Computed values

Sc(C2H3O3N2)(OH)F in P21, no. 4, gap: HSE06, wavelength: 589, thickness: 500; r2SCAN with independent particles and HSE06's gap, at 589 nm; refractive index at 589 nm (for photon energies below the direct gap): 1.64; optical birefringence at λ = 589 nm (provided ħω is below the direct bandgap): 0.188
ZnPd4Y2Ge3 in P-4m2, no. 115; r²SCAN; reflectance at a wavelength of 450 nm: 40 %; reflectance at a wavelength of 550 nm: 53 %; reflectance at a wavelength of 633 nm: 55 %; reflectance at a wavelength of 650 nm: 55 %
Zr3La4O12 in P1, no. 1, Ni(Zr), site 1a at 0.84 0.7 0.46, in the growth that favours it most; r2SCAN with HSE06 band edges; E_form at the VBM (q = -1): 4.10 eV; E_form at the VBM (q = -2): 6.20 eV
IrNi4Co3 in C2/m, no. 12; r²SCAN; plasma frequency ω_p: 5.52 eV; Fermi velocity v_F (rms): 3.69 ×10⁵ m/s; figure of merit ρ_0λ: 7.14 ×10⁻¹⁶ Ω m²; minimum unscreened plasma frequency: 4.36 eV; ω_p,max: 6.59 eV; figure of merit ρλ along the optimal transport axis: 5.06 ×10⁻¹⁶ Ω m²
RhNi6Fe3 in P21/m, no. 11; r²SCAN; avg. Bader charge (Fe): 0.44 e; avg. Bader charge (Ni): -0.16 e; avg. Bader charge (Rh): -0.36 e
Al9Ag4Sr in I4/mcm, no. 140; r²SCAN; formation energy from the elements: -0.10 eV atom⁻¹
Ni6Ru3WMo2 in C2/m, no. 12; SevenNet-l3i5 (machine-learned potential); formation energy from the elements: -0.01 eV atom⁻¹
Al2Ga3Ag6 in R-3m, no. 166; r²SCAN; partial DOS of Ag 4d states at E_F per eV and Ag atom: 0.061; partial DOS of Ga 4s states at E_F per eV and Ga atom: 0.14; partial DOS of Ga 4p states at E_F per eV and Ga atom: 0.35; partial DOS of Al 3p states at E_F per eV and Al atom: 0.35
B20 CoGe in P213; optPBE-vdW; computed energy band gap: 0.00 eV [observed: band gap 0 eV (metallic, no gap)]
SnAg2BaSeS3 in P1, no. 1, electron transport; HSE06+SOC; Seebeck coefficient S at T = 600 K and doping concentration 1e+18 cm⁻³: -431 μV K⁻¹; Seebeck coefficient S at T = 600 K and doping concentration 1e+19 cm⁻³: -239 μV K⁻¹; Seebeck coefficient S at T = 600 K and doping concentration 1e+20 cm⁻³: -86 μV K⁻¹
U2PS in R-3m; r²SCAN; DOS at the Fermi level: 0.64 per eV per atom
Cu2ZnGeTe4 in I-4, S substituting for Te, 1 in 16; r2SCAN+SOC (remark: doubtful: it includes the strain energy of another functional's geometry); substitution energy: -0.38 eV
CoRuGaGe in F-43m; r²SCAN; 4p orbital population per Ga atom (occupied states): 2.1; gallium 4p band centre (filled states only, Fermi level at zero): -4.91 eV; 4s orbital population per Ge atom (occupied states): 1.2; germanium 4s band centre (filled states only, Fermi level at zero): -10.09 eV; 4p orbital population per Ge atom (occupied states): 2.7; germanium 4p band centre (filled states only, Fermi level at zero): -5.06 eV
rutile SnO2, F(O)-H(i); HSE (remark: shallow levels aren't counted); only thermodynamically stable charge state: 2 e
Zr3HfN2 in P-3m1, no. 164, neutral Zr(Hf), 36-atom cell, from the pure elements; r2SCAN+SOC (remark: doubtful: it includes the strain energy of another functional's geometry); energy of formation: 0.03 eV
Al2GaSb3 in Cc, no. 9, electron transport; HSE06+SOC; Seebeck coefficient S at T = 900 K and doping concentration 1e+18 cm⁻³: -693 μV K⁻¹; Seebeck coefficient S at T = 900 K and doping concentration 1e+19 cm⁻³: -495 μV K⁻¹; Seebeck coefficient S at T = 900 K and doping concentration 1e+20 cm⁻³: -300 μV K⁻¹; Seebeck coefficient S at T = 900 K and doping concentration 1e+21 cm⁻³: -125 μV K⁻¹
Sn2Te5 in C2/m, no. 12; r²SCAN; cell volume per atom: 36.8 Å³ per atom
wurtzite ZnTe in P63mc, Zn on Te's site, in the growth that favours it most; r2SCAN+rVV10 with HSE06 band edges; E_form at the VBM (q = +2): 1.40 eV; E_form at the VBM (q = +1): 2.04 eV; E_form at the VBM (q = 0): 2.72 eV; E_form at the VBM (q = -1): 3.98 eV; E_form at the VBM (q = -2): 5.70 eV; E_form at the VBM (q = -3): 8.36 eV
Sn12PoS23 in R3, gap: HSE06, wavelength: 589, thickness: 500; an independent-particle absorption spectrum (r2SCAN, shifted to HSE06's gap); computed energy of the absorption threshold above the fundamental gap: 0.15 eV; n at 589 nm: 3.14; Δn(589 nm): 0.066
La3TeO9B in P63, no. 173; r²SCAN; La phonon band center: 137 1/cm; B phonon band center: 902 1/cm; Te phonon band center: 257 1/cm; O phonon band center: 431 1/cm
SrPt2Si in P6222; r²SCAN; elastic constant C11: 170 GPa; elastic constant C12: 90.8 GPa; elastic constant C13: 103 GPa; elastic constant C33: 147 GPa; elastic constant C44: 49.7 GPa
Gd2GeO5 in P21/c, no. 14, at 600 K; r²SCAN; κ_ph ∥ a: 1.2 W/(m·K); LTC along the b-axis: 1.5 W/(m·K); lattice thermal conductivity along [001]: 1.5 W/(m·K)
Pt2IrSc in P4/mmm, no. 123; r²SCAN; partial DOS of Sc 3d states at E_F per eV and Sc atom: 0.33; partial DOS of Ir 5d states at E_F per eV and Ir atom: 0.77; partial DOS of Pt 5d states at E_F per eV and Pt atom: 0.50
NaCl-type LiI (100)/B3 AlSb (100) heterostructure, fit 2; r2SCAN+rVV10 with HSE06 band edges; VBO (LiI relative to AlSb): -2.54 eV; CBO (LiI relative to AlSb): 0.865 eV
Au2AgSc in Pmmn, no. 59; r²SCAN; plasma frequency ω_p: 5.25 eV; Fermi velocity v_F (rms): 6.60 ×10⁵ m/s; figure of merit ρ_0λ: 12.5 ×10⁻¹⁶ Ω m²; minimum unscreened plasma frequency: 4.47 eV; ω_p,max: 5.63 eV; figure of merit ρλ along the optimal transport axis: 11.0 ×10⁻¹⁶ Ω m²
Al4PN2Sb in P-4m2; LDA; cell volume per atom: 15.7 Å³ per atom
Cu2Pt5Rh2 in C2/m, no. 12; r²SCAN; formation energy from the elements: -0.05 eV atom⁻¹
Nb2Ba4TeO12 in R3m, no. 160; r²SCAN; pressure coefficient of the band gap dE_g/dP: 20.9 meV/GPa; computed band gap volume deformation potential: -2.24 eV; computed volume deformation potential of the minimum direct band gap: -2.48 eV; bulk modulus: 108 GPa
B2 RhTi(100) in Pm-3m, no. 221, terminated by Rh over Ti; r²SCAN; vacuum work function: 4.48 eV
cubic ZnTe (110)/tetragonal InGaAs2 (112) [zincblende (110)] heterostructure, fit 2; r2SCAN+rVV10 with dielectric-dependent hybrid r2SCAN band edges (remark: not checked against measurements); VBO (ZnTe relative to InGaAs2): -0.34 eV; CBO (ZnTe relative to InGaAs2): 1.37 eV
monoclinic WO3 in P21/c, As substituting for W (site 2 of 2), 1 in 8; HSE (remark: doubtful: the cell isn't fully relaxed); computed width of the largest electronic gap close to E_F: 2.383 eV; computed E_gap (HOMO-LUMO): 0.000 eV; net spin magnetic moment per cell: 0.500 Bohr magnetons; maximum local spin moment: 0.114 Bohr magnetons [observed: undoped WO3 (P21/c): band gap 2.7 eV]
Mg3TeO6(11-20) in R-3, no. 148; DD-RSH-CAM, as a correction to r2SCAN+rVV10 (remark: about 0.6 eV more on a face of like energy); surface ionisation energy (DD-RSH-CAM): 8.24 eV; surface electron affinity χ calculated with DD-RSH-CAM: 0.88 eV